Computed values

Task: estimate the HSE06 result for tetragonal Sc2Sr3O6 (I4/mmm).
Answer: optical dielectric constant 3.52, refr. index 1.88, Δn 0.004, R (below E_g) 0.093 and electronic polarizability volume 18.0 Å³ per formula unit

Task: estimate the HSE06 result for orthorhombic magnesium tantalate (Pmn2_1).
Answer: optical dielectric constant 4.48, refr. index 2.12, Δn 0.096, R (below E_g) 0.128 and electronic polarizability volume 13.6 Å³ per formula unit
Measurements on MgTa2O6 (P42/mnm) find a refractive index of 2.18 (along c, direct focusing in a polarizing microscope).

Task: estimate the r2SCAN+U and HSE06 result for orthorhombic Ni7Ba6F26 (Immm) (remark: has imaginary modes).
Answer: optical dielectric constant 2.45, ionic dielectric constant 7.48, refr. index 1.57, Δn 0.013, R (below E_g) 0.049 and electronic polarizability volume 41.9 Å³ per formula unit

Task: estimate the r2SCAN+U and HSE06 result for triclinic CoSr2TeO6 (P-1).
Answer: optical dielectric constant 3.80, ionic dielectric constant 11.4, refr. index 1.95, Δn 0.014, R (below E_g) 0.104 and electronic polarizability volume 14.5 Å³ per formula unit

Task: estimate the HSE06 result for monoclinic praseodymium calcium oxyborate (Cm).
Answer: optical dielectric constant 2.91, refr. index 1.71, Δn 0.033, R (below E_g) 0.068 and electronic polarizability volume 21.4 Å³ per formula unit